DFT results

- CrF3·9H2O (R3): r²SCAN+U+rVV10 magnetization M 0.10 Bohr magnetons per atom
- AlAs (100) grown on Pb2ZrTiO6 (110) [perovskite (100)]: r²SCAN+rVV10 ideal work of separation (W_sep) 1.77 J/m^2, minimum interfacial distance 1.83 Å, interface dipole (ID) 2.17 eV
- C4HfMo2Nb (Pmm2): PBEsol lowest optical phonon frequency at Γ (imaginary shown as negative) 67.47 cm⁻¹
- YZrRhIr (P4mm): r2SCAN spectral width of the indefinite-permittivity range 0.00 eV, absorptive part ε2 of the interband dielectric function averaged from 800 to 2500 nm 28
- Al4HfZrN4 (P2/m): BEEF-vdW formation energy per atom -0.92 eV/atom
- AuTe2Zn (I-42d): r²SCAN+rVV10 N(EF) with SOC 0.62 per eV per atom
- ordered Cd0.6Mg0.4S0.8Te0.2 (R3m): HSE06 (remark: doubtful: it includes the strain energy of another functional's geometry) formation energy per atom -0.95 eV/atom
- Sr2Pd3SnGe4 (P-4m2): r2SCAN partial DOS of Sr 4d states at EF per eV and Sr atom 0.27, partial DOS of Pd 4d states at EF per eV and Pd atom 0.22, partial DOS of Sn 5s states at EF per eV and Sn atom 0.049, partial DOS of Sn 5p states at EF per eV and Sn atom 0.14, partial DOS of Ge 4s states at EF per eV and Ge atom 0.055, partial DOS of Ge 4p states at EF per eV and Ge atom 0.38
- Bi1.875La0.125S3 (Pnma), random alloy: HSE06 computed energy band gap 2.05 eV
- O2SeSm2 (P-3m1): r2SCAN valence-band hole effective mass within the ab plane 0.60 m₀, hole effective mass along [001] 3.5 m₀
- calcium molybdenum oxide (C2/m), (110) face, O termination above O and Ca, from the bulk band edges: HSE06 surface electron affinity χ 2.29 eV
- Al2SrTe4 (P4/nbm): r²SCAN+rVV10 u_rms,∥c(Sr, 298 K) 0.150 Å, u_rms of Sr perpendicular to c at 298 K 0.124 Å, u_rms,∥c(Al, 298 K) 0.096 Å, u_rms of Al perpendicular to c at 298 K 0.120 Å, u_rms,∥c(Te, 298 K) 0.105 Å, u_rms of Te perpendicular to c at 298 K 0.117 Å
- calcium titanium oxide (R-3c): r2SCAN computed volume deformation potential of the minimum direct band gap -1.79 eV, bulk modulus of elasticity 192 GPa [experiment: CaTiO3 (Pnma): bulk modulus = 175 GPa (ultrasonic interferometry)]
- CO2Ti6 (Pnnm): r2SCAN average atomic basin volume of titanium from Bader analysis 13.1 Å3, average atomic basin volume of carbon from Bader analysis 13.3 Å3, average atomic basin volume of oxygen from Bader analysis 9.9 Å3
- CuZr3 (Cmcm): r2SCAN spectral reflectance R(λ) at 450 nm 59 %, spectral reflectance R(λ) at 550 nm 59 %, spectral reflectance R(λ) at 633 nm 61 %, spectral reflectance R(λ) at 650 nm 61 %
- ordered LaRhGe0.5Si0.5 (P4mm): r2SCAN imaginary dielectric function ε2 (interband only) at 0.5 eV 32, imaginary dielectric function ε2 (interband only) at 0.75 eV 43, imaginary dielectric function ε2 (interband only) at 1 eV 31, imaginary dielectric function ε2 (interband only) at 1.25 eV 26, imaginary dielectric function ε2 (interband only) at 1.5 eV 24, imaginary dielectric function ε2 (interband only) at 2 eV 14
- Co2Rh4Ir3 (C2/m): r2SCAN formation energy per atom 0.02 eV/atom
- BaAg2As2 (P4/mmm): r2SCAN bulk modulus K 60 GPa
- CrF6Ra2 (Cmce): r²SCAN+U hole effective mass along [010] 5.3 m₀, hole effective mass along [001] 6.0 m₀
- Sr3AlN3 (P63/m): HSE06 computed direct band gap 1.41 eV
- CaMg3 (P6_3/mmc): PBEsol average volume per atom 26.3 Å³/atom
- Cs2PtS4V (Fddd): r²SCAN+rVV10 main component Vzz of the EFG tensor at Cs 5.58 ×10²¹ V/m², (Vxx − Vyy)/Vzz at the Cs site 0.83, magnitude of the Cs quadrupole coupling constant 0.463 MHz, highest ν_NQR(Cs) 0.092 MHz, main component Vzz of the EFG tensor at V 3.08 ×10²¹ V/m², (Vxx − Vyy)/Vzz at the V site 0.59
- Pt7BiSb2 (I4/mmm): r2SCAN real part of the relative permittivity at 633 nm -4.0, ε2 at 633 nm 24
- B2CoNiSc (I-4m2): r2SCAN ⟨q_Bader⟩(Sc) 1.67 e, ⟨q_Bader⟩(Co) -0.18 e, ⟨q_Bader⟩(Ni) -0.27 e, ⟨q_Bader⟩(B) -0.61 e